First-principles data

* Y2ZnGa (No. 123): r²SCAN volume per atom 23 Å^3/atom
* Be2InSi2N5 (No. 186): r²SCAN volume per atom 10 Å^3/atom
* Zn5Ga2Al12 (No. 71): r²SCAN volume per atom 16 Å^3/atom
* LiSiB3 (R-3m): r²SCAN volume per atom 12 Å^3/atom
* ordered Zr0.5Ti0.5As (No. 187): PET-OMat-S (machine-learned potential) volume per atom 19 Å^3/atom
* V2WMoSi4 (Pmm2): HSE (remark: doubtful: it relaxed to a cell whose proportions differ from the given one's by over 8%) volume per atom 14 Å^3/atom
* Ba6ZnGa2 (Immm): r²SCAN volume per atom 44 Å^3/atom
* BaAuSb (No. 187): r2SCAN+rVV10 volume per atom 31 Å^3/atom; vs expt.: BaAuSb (P63/mmc): volume = 30.26 Å³/atom (293 K, diffraction)
* CuMg8Cd16Zn7Se32 (C2): r2SCAN+rVV10 volume per atom 26 Å^3/atom
* CoIrPd (No. 59): r²SCAN volume per atom 14 Å^3/atom
* Ba3ZrTi2O9 (No. 38), under 3 GPa pressure: GGA-PBEsol volume per atom 13 Å^3/atom
* Ti5MoZn4 (No. 123): r²SCAN volume per atom 16 Å^3/atom